{"formula": "SrLa2O4", "sg": "Cmcm", "xc": "HSEsol", "calculated largest energy gap near the Fermi level [eV]": 3.956, "calculated energy of the lowest unoccupied state relative to the highest occupied state [eV]": 3.956}
{"formula": "P2S8Zn3", "sg": "P-4n2", "case": "hydrogen interstitial (H_i), under the most favorable growth conditions for the defect", "xc": "r2SCAN with HSE06 band edges", "formation energy with the Fermi level at midgap [eV]": 1.48}
{"formula": "Hf3N", "sg": "R-3c", "xc": "HSE06 hybrid DFT", "DOS within ~0.2 eV of E_F [states/eV per atom]": 0.502}
{"formula": "Ga11Hf4Zn", "sg": "P4mm", "xc": "r2SCAN meta-GGA", "CIELAB lightness L*": 82, "a*": 0.00, "b* coordinate in CIELAB colour space": -1, "C*_ab": 1}
{"formula": "As4MgSn2Zn", "sg": "I-4", "case": "carbon at the arsenic position (CAs), under the most favorable growth conditions for the defect", "xc": "r2SCAN+rVV10 with HSE06 band edges", "formation energy at the VBM for charge state 0 [eV]": 3.18, "formation energy at the VBM for charge state -1 [eV]": 3.20}
{"formula": "AlO4Ru", "sg": "P21/c", "case": "at 300 kelvin", "xc": "r2SCAN meta-GGA", "lattice thermal conductivity (κ_l) along [100] [W/m·K]": 24, "κ_lat (b axis) [W/m·K]": 23, "c-axis lattice thermal conductivity [W/m·K]": 29}
{"formula": "CaCuRh", "sg": "Imma", "xc": "r2SCAN meta-GGA", "volume per atom [Å3/atom]": 17}
{"formula": "Be2SeTe", "sg": "P-4m2", "case": "at 300 kelvin", "xc": "r2SCAN meta-GGA", "cubic force at classical thermal amplitudes (% of harmonic)": 16, "% of heat-carrying phonon scattering from 4ph processes": 6, "coherence contribution to lattice thermal conductivity in percent": 0.00}
{"formula": "defect chalcopyrite mercury thiogallate", "experiment": "density = 5 g/cm³ (defect chalcopyrite), bulk modulus = 48.1 GPa (defect chalcopyrite, powder, high-pressure experiment)", "xc": "r2SCAN meta-GGA", "modulus of rigidity (G) [GPa]": 23.2, "E [GPa]": 59.1, "lateral contraction ratio ν": 0.27, "crystallographic density D_x [g/cm3]": 4.85, "bulk modulus −V(∂P/∂V) [GPa]": 43.4, "A^U": 1.0}
{"formula": "V3NiC", "sg": "P21/m", "xc": "r2SCAN meta-GGA", "ω_p [eV]": 2.66, "root mean square (RMS) electron velocity on the Fermi surface [×10⁵ m/s]": 2.02, "λ × ρ_0 [×10⁻¹⁶ Ω m²]": 16.3, "minimum plasma frequency [eV]": 2.02, "maximum plasma frequency [eV]": 3.25, "ρ_0λ along the best axis [×10⁻¹⁶ Ω m²]": 11.8}
{"formula": "AlNb2V3", "sg": "R-3m", "case": "under biaxial strain of +2.4% in the (11-20) plane, other dimensions fixed", "xc": "r2SCAN meta-GGA", "minimum optical phonon frequency ω_min at the Γ point (imaginary modes negative) [cm^-1]": 128.3}
{"formula": "Ca3Ni4Al7", "sg": "C2/m", "xc": "r2SCAN meta-GGA", "first-neighbor distance r(Ni–Al) [Å]": 2.41, "first-neighbor distance r(Ca–Ni) [Å]": 2.90}